DFT results

According to PBEsol+DMFT, the titanium germanide TiGe (Imm2) (lattice parameters set to SnGe values) has an electronic specific-heat coefficient γ of 17.168 mJ/(mol K²). According to r2SCAN, the Mg-Rh-Ag compound Mg4Rh3Ag (R-3m) has an energy above the ground-state hull of 3 meV per atom, a cohesive energy (E_coh) of 3.70 eV per atom, an electronic density of states at the Fermi level N(E_F) of 0.37 per eV per atom, an unenhanced Sommerfeld coefficient γ of 6.88 mJ/(mol K²) and a ρ of 6.96 g/cm³. According to PBEsol+DMFT, MoSeTe (P3m1) (lattice parameters set to MnSeTe values) has an electronic specific-heat coefficient γ of 2.724 mJ/(mol K²). At the r2SCAN level, the lanthanum copper arsenide LaCu2As2 (P4/nmm) shows an energy above the ground-state hull of 53 meV per atom, a cohesive energy (E_coh) of 4.24 eV per atom, an electronic density of states at the Fermi level N(E_F) of 0.18 per eV per atom, an unenhanced Sommerfeld coefficient γ of 2.05 mJ/(mol K²) and a ρ of 7.48 g/cm³. According to PBEsol+DMFT, ZrRu2In (Fm-3m) has an electronic specific-heat coefficient γ of 11.216 mJ/(mol K²). At the PBEsol+DMFT at 600 K with a fixed double counting level, the potassium titanium telluride K5Ti6Te12 (C2/m) (double counting: fixed, bands: pbesol, kelvin: 600) shows a spectral weight on magnetic ions normalised to the total at the poorer edge of the DMFT energy gap, assigned 0 if there is no gap or a broad band sets it of 0.00 % and an electronic heat capacity coefficient by DMFT of 120 mJ/(mol K²). At the r2SCAN level, the Ca-Sc-Pt compound CaSc2Pt3 (P4/mmm) shows an energy above the ground-state hull of 0.0 meV per atom, a cohesive energy (E_coh) of 5.75 eV per atom, an electronic density of states at the Fermi level N(E_F) of 0.50 per eV per atom, an unenhanced Sommerfeld coefficient γ of 7.08 mJ/(mol K²), a ρ of 10.52 g/cm³ and an energy of formation including the spin-orbit interaction of -1.180 eV per atom. According to r2SCAN, Ba2Mn2NP2 (C2/m) has an energy above the ground-state hull of 0.0 meV per atom, a cohesive energy (E_coh) of 4.18 eV per atom, an electronic density of states at the Fermi level N(E_F) of 0.28 per eV per atom, an unenhanced Sommerfeld coefficient γ of 4.62 mJ/(mol K²) and a ρ of 5.12 g/cm³. At the r2SCAN level, the Ag-Al compound Ag6Al5 (P-1) shows an energy above the ground-state hull of 45 meV per atom, a cohesive energy (E_coh) of 3.20 eV per atom, an electronic density of states at the Fermi level N(E_F) of 0.26 per eV per atom, an unenhanced Sommerfeld coefficient γ of 6.8 mJ/(mol K²) and a ρ of 7.19 g/cm³. At the r2SCAN level, the rubidium calcium hydride Rb4Ca3H10 (I4/mmm) shows a heat capacity at constant volume (50 K) of 95 J/(mol K), a heat capacity at constant volume (100 K) of 155 J/(mol K), a heat capacity at constant volume (200 K) of 235 J/(mol K), a heat capacity at constant volume (298 K) of 287 J/(mol K), a heat capacity at constant volume (600 K) of 367 J/(mol K) and a heat capacity at constant volume (1000 K) of 400 J/(mol K). At the r2SCAN level, the La-Cu-Zn-Al compound LaCu2ZnAl (I-4m2) shows an energy above the ground-state hull of 59 meV per atom, a cohesive energy (E_coh) of 3.67 eV per atom, an electronic density of states at the Fermi level N(E_F) of 0.82 per eV per atom, an unenhanced Sommerfeld coefficient γ of 9.65 mJ/(mol K²) and a ρ of 6.47 g/cm³. At the PBEsol+DMFT level, C54-Si2Ti shows an electronic specific-heat coefficient γ of 2.895 mJ/(mol K²). In experiments on it, the Sommerfeld coefficient is 3.36 mJ/(mol K²) (from 1.6 to 22 K, from the heat capacity, on a single crystal). At the PBEsol+DMFT level, Hf2VIn (P4/mmm) shows an electronic specific-heat coefficient γ of 17.104 mJ/(mol K²). According to r2SCAN, the Zr-Ti-Zn compound Zr4TiZn (P4/mmm) has an energy above the ground-state hull of 44 meV per atom, a cohesive energy (E_coh) of 4.88 eV per atom, an electronic density of states at the Fermi level N(E_F) of 1.01 per eV per atom, an unenhanced Sommerfeld coefficient γ of 14.34 mJ/(mol K²) and a ρ of 6.32 g/cm³. According to r2SCAN, the Sr-Mg-In compound Sr6Mg5In (Cmmm) has an energy above the ground-state hull of 47 meV per atom, a cohesive energy (E_coh) of 1.95 eV per atom, an electronic density of states at the Fermi level N(E_F) of 0.78 per eV per atom, an unenhanced Sommerfeld coefficient γ of 22.1 mJ/(mol K²) and a ρ of 2.92 g/cm³. According to PBEsol+DMFT, the Al-Ni-Cu compound AlNiCu4 (P4/mmm) has an electronic specific-heat coefficient γ of 8.328 mJ/(mol K²). According to PET-OMat, harmonic, on a structure that the potential relaxed and DFT didn't, the uranium nitride U3N5 (P-1) has an upper edge divided by lower edge of the lowest-frequency gap in the phonon spectrum computed with a machine-learning force field (1 without a gap) of 1.27, a zero-point energy from a machine-learned potential of 53.9 meV per atom and a vibrational entropy at 298 K by a learned potential of 185.6 J/(mol K). According to PBEsol+DMFT, Ta4CoSi (I422) has an electronic specific-heat coefficient γ of 15.876 mJ/(mol K²). At the r2SCAN level, the Zr-Ta-Fe compound Zr5TaFe4 (P4/mmm) shows an energy above the ground-state hull of 136 meV per atom, a cohesive energy (E_coh) of 5.49 eV per atom, an electronic density of states at the Fermi level N(E_F) of 0.68 per eV per atom, an unenhanced Sommerfeld coefficient γ of 15.9 mJ/(mol K²), a ρ of 8.37 g/cm³ and an energy of formation including the spin-orbit interaction of 0.013 eV per atom. According to r2SCAN, Ni8Ge2P (Immm) has an energy above the ground-state hull of 59 meV per atom, a cohesive energy (E_coh) of 4.68 eV per atom, an electronic density of states at the Fermi level N(E_F) of 0.53 per eV per atom, an unenhanced Sommerfeld coefficient γ of 13.9 mJ/(mol K²) and a ρ of 8.66 g/cm³. At the r2SCAN+rVV10 level, the lanthanum manganese antimonide La6MnSb15 (Imm2) shows an energy above the ground-state hull of 2 meV per atom, a cohesive energy (E_coh) of 4.09 eV per atom, an electronic density of states at the Fermi level N(E_F) of 0.29 per eV per atom, an unenhanced Sommerfeld coefficient γ of 15.0 mJ/(mol K²), a ρ of 6.82 g/cm³ and an energy of formation including the spin-orbit interaction of -0.876 eV per atom. According to PBEsol+DMFT, the molybdenum gallium carbide Mo2GaC (P-6m2) has an electronic specific-heat coefficient γ of 5.896 mJ/(mol K²). At the PBEsol+DMFT level, the strontium copper oxide Sr2Cu3O5 (Immm) ((001)-plane biaxial strain: -1.5%) shows an electronic specific-heat coefficient γ of 54.21 mJ/(mol K²). According to r2SCAN, Ag6AsS6Sb (R3) has a heat capacity at constant volume (50 K) of 161 J/(mol K), a heat capacity at constant volume (100 K) of 235 J/(mol K), a heat capacity at constant volume (200 K) of 305 J/(mol K), a heat capacity at constant volume (298 K) of 328 J/(mol K), a heat capacity at constant volume (600 K) of 343 J/(mol K) and a heat capacity at constant volume (1000 K) of 347 J/(mol K).